First-principles data

We ran DFT-r2SCAN on W$_{3}$MoFe$_{8}$ (P3m1) and found that its density of states at the Fermi energy including spin-orbit interaction is 0.68 per eV per atom.
When electron transport in Ca$_{2}$GeS$_{4}$ (Pnma) is calculated with r2SCAN + SOC, the S at carrier concentration 1e+18 cm⁻³ and T = 300 K is -585 uV/K, the S at carrier concentration 1e+19 cm⁻³ and T = 300 K is -387 uV/K, the S at carrier concentration 1e+20 cm⁻³ and T = 300 K is -197 uV/K and the S at carrier concentration 1e+21 cm⁻³ and T = 300 K is -48 uV/K.
Measurements on TiO2 (P21/c) find a bulk modulus of 304 GPa (powder, X-ray diffraction at 15-42 GPa). We ran DFT-r2SCAN on baddeleyite-type titanium dioxide (P2$_{1}$/c) and found that its hydrostatic bulk modulus is 177 GPa.
As measured, Zr3Al (Pm-3m) has a volume of 21.18 Å³/atom (diffraction). We ran vdW-DF3-opt2 on Zr$_{3}$Al (Pm$\bar{3}$m) and found that its V/N is 20.6 Å³ per atom.
When NiTaF$_{6}$ (Fm$\bar{3}$m) is calculated with DFT (LDA) (remark: doubtful), the formation energy is -2.70 eV/atom.
When ZrGeTeSe3 (Cmc21) is calculated with r2SCAN+rVV10, the in-plane conduction-band effective mass is 0.38 m_e, the DOS effective mass m$_{d}$* of the conduction band is 0.75 m_e, the effective density of states for electrons at room temperature is 1.6e+19 per cm³, the energy separation to the next conduction band is 0.00 eV, the m$_{h}$ is 0.60 m_e and the in-plane hole mass is 0.51 m_e.
When BaSr2Sb2 (P-3m1) is calculated with HSE06 + SOC, the undoped electrical conductivity over relaxation time along the a axis at 900 K is 0.00045 ×10¹⁸ per Ω m s and the undoped conductivity σ along lattice vector c divided by scattering time τ at 900 K is 0.00068 ×10¹⁸ per Ω m s.
When Ba$_{3}$Sb$_{2}$O (Pbam) is calculated with r2SCAN+rVV10, the m*$_{h}$,∥c is 0.43 m_e, the a-axis hole mass m$_{h}$,a is 1.5 m_e and the m$_{h}$* (∥ b) is 2.1 m_e.
When ZnGa2Se4 (I-4) is measured, the band gap is 2.2 eV (defect chalcopyrite, 298 K, approximate). We ran G0W0 from r2SCAN on defect chalcopyrite zinc gallium selenide (structure relaxed at the r²SCAN level) and found that its theoretical E$_{gap}$ is 2.90 eV.
When La$_{2}$Pd$_{3}$GaAs$_{4}$ (P$\bar{4}$m2) is calculated with DFT-r2SCAN, the average atomic basin volume of lanthanum from Bader analysis is 22.2 Å3, the average atomic basin volume of palladium from Bader analysis is 19.2 Å3, the average atomic basin volume of gallium from Bader analysis is 17.0 Å3 and the average atomic basin volume of arsenic from Bader analysis is 20.7 Å3.
We ran DFT-r2SCAN on BaAg$_{2}$TiS$_{4}$ (I222) and found that its ω$_{LO}$,max is 440 1/cm.
When carbon dioxide (CO$_{2}$) (P4$_{2}$/mnm) is calculated with DFT (LDA), the theoretical E$_{gap}$ is 7.13 eV.
When Ba$_{2}$Zr$_{3}$O$_{8}$ (C2/m) is calculated with DFT-r2SCAN, the energy above the convex hull is 91 meV per atom, the cohesive energy is 6.91 eV/atom and the ρ is 5.19 g/cm3.
We ran r2SCAN+rVV10 on C$_{15}$H$_{13}$NO$_{5}$ (P1) and found that its hole effective mass at 3° from the b axis is 8.3 m_e.
We ran r2SCAN+rVV10 on HgZnSe$_{2}$ (P$\bar{4}$m2) (calculated at 300 K) and found that its phononic part of the thermal conductivity is 1.5 W/(m·K), its lattice thermal conductivity κ$_{l}$ in the absence of isotopic disorder is 1.5 W/(m·K), its κ$_{L}$ at 100 nm grain size is 1.2 W/(m·K), its phononic thermal diffusivity is 0.93 mm²/s, its ρc_v is 1.56 MJ/(m³ K) and its heat-capacity-weighted mean anharmonic linewidth relative to frequency (%) is 5.2.
When electrons in CuGaO2 (Pna21) is calculated with HSE06 + SOC, the max. power factor/τ (T = 300 K) is 3.0 ×10¹⁰ W/(m K² s), the max. power factor/τ (T = 600 K) is 8.5 ×10¹⁰ W/(m K² s) and the max. power factor/τ (T = 900 K) is 15 ×10¹⁰ W/(m K² s).
When ScHfAl$_{2}$ (P4/mmm) is calculated with DFT-r2SCAN, the V/N is 19.0 Å³ per atom.
We ran DFT-HSE06 on DyMoO$_{4}$Cl (C2/m) (remark: 4f levels left out) and found that its theoretical minimum direct energy gap is 4.17 eV.
When the rubidium lithium indium chloride RbLi2InCl6 (R-3) is calculated with r2SCAN+rVV10, the EFG V$_{zz}$ (Rb) is -4.21 ×10²¹ V/m², the Rb quadrupolar asymmetry parameter η$_{Q}$ is 0.00, the unsigned quadrupole coupling constant (QCC) of Rb is 13.6 MHz, the Rb NQR frequency ν$_{NQR}$ (highest line) is 6.80 MHz, the EFG V$_{zz}$ (Li) is 0.006 ×10²¹ V/m² and the Li quadrupolar asymmetry parameter η$_{Q}$ is 0.00.
When Pt4Zn3In (I4/mmm) is calculated with DFT-r2SCAN, the number of 5p electrons per indium atom in filled states is 2.6 and the E$_{F}$-referenced center of mass of the occupied In 5p partial DOS is -4.75 eV.
When BaPd (Cmcm) is calculated with r2SCAN + SOC (remark: The undoped crystal's own electrons and holes change the coefficient by 10 μV/K or more up to 10²⁰ per cm³ at 300 K, up to 10²¹ at 600 K and up to 10²¹ at 900 K, and the second set's often at heavier doping and lower temperature too. Those values hang on the overlap, and on giving electrons and holes the same relaxation time), the n$_{i}$(300 K) is 1.5e+20 per cm³, the n$_{i}$(600 K) is 2.1e+20 per cm³ and the n$_{i}$(900 K) is 3.2e+20 per cm³.
When Sr2PtAu2 (C2/m) is calculated with DFT-r2SCAN, the density of states at the Fermi energy including spin-orbit interaction is 0.32 per eV per atom.
We ran PET-MAD-S 1.6 (machine-learned potential) on InSc$_{2}$Zr (P4/mmm) and found that its V/N is 23.1 Å³ per atom.
We ran DFT-r2SCAN on MgZrIn$_{2}$ (P4/mmm) and found that its Zr 4d PDOS at E$_{F}$ (states/eV/Zr atom) is 0.78, its In 5s PDOS at E$_{F}$ (states/eV/In atom) is 0.024 and its In 5p PDOS at E$_{F}$ (states/eV/In atom) is 0.13.
We ran HSE06 + SOC on beta-tin selenide and found that its intrinsic Seebeck coefficient at room temperature with DOS scattering is 478 uV/K, its intrinsic Seebeck coefficient at 600 K with DOS scattering is 160 uV/K and its intrinsic Seebeck coefficient at 900 K with DOS scattering is 31 uV/K.
We ran DFT-r2SCAN on Hf$_{2}$ZrTaFe$_{8}$ (P3m1) and found that its Bader partial charge averaged over Hf sites is 1.32 e, its Bader partial charge averaged over Zr sites is 1.41 e, its Bader partial charge averaged over Ta sites is 0.62 e and its Bader partial charge averaged over Fe sites is -0.58 e.
When Li$_{2}$TlLaO$_{4}$ (I$\bar{4}$2m) is calculated with DFT-HSE06, the theoretical minimum direct energy gap is 3.43 eV, the theoretical band-gap energy (incl. SOC) is 3.18 eV and the theoretical min. direct gap (incl. SOC) is 3.39 eV.
When Zr$_{2}$NbSb (Ama2) is calculated with DFT-r2SCAN, the ρ is 7.927 g/cm3, the nearest-neighbor distance averaged over all atoms is 2.812 Å, the a-axis length is 5.494 Å, the b lattice parameter is 7.879 Å, the unit-cell parameter c is 7.686 Å and the mean distance between the zirconium site and the 14 closest atoms is 3.201 Å.
We ran DFT-r2SCAN on BaMg2Au4Zn (R-3m) and found that its Ba 5d PDOS at E$_{F}$ (states/eV/Ba atom) is 0.79, its Au 5d PDOS at E$_{F}$ (states/eV/Au atom) is 0.049 and its Zn 3d PDOS at E$_{F}$ (states/eV/Zn atom) is 0.004.
We ran r2SCAN+U on TlNiO3 (Pnma) and found that its logarithmic derivative of the magnetic moment with respect to volume is 1.41 and its hydrostatic bulk modulus is 171 GPa.
When a native P interstitial (P$_\text{i}$) in B$_{2}$AsP (P$\bar{4}$m2) is calculated with r2SCAN with HSE06 band edges, the charge-state transition level (0/-) referenced to the VBM is 0.96 eV and the charge-state transition level (0/-) under the CBM is 0.85 eV.
When electron transport in silver indium selenide (AgInSe$_{2}$) (R$\bar{3}$m) is calculated with r2SCAN + SOC (remark: The undoped crystal's own electrons and holes change the coefficient by 10 μV/K or more up to 10²⁰ per cm³ at 300 K, up to 10²⁰ at 600 K and up to 10²⁰ at 900 K, and the second set's often at heavier doping and lower temperature too. Those values, of which some even have their sign reversed, hang on the overlap, and on giving electrons and holes the same relaxation time. r2SCAN can close a real gap. HSE06 gives these bands a gap of 0.15 eV), the max. power factor/τ (T = 300 K) is 6.4 ×10¹⁰ W/(m K² s), the max. power factor/τ (T = 600 K) is 16 ×10¹⁰ W/(m K² s) and the max. power factor/τ (T = 900 K) is 27 ×10¹⁰ W/(m K² s).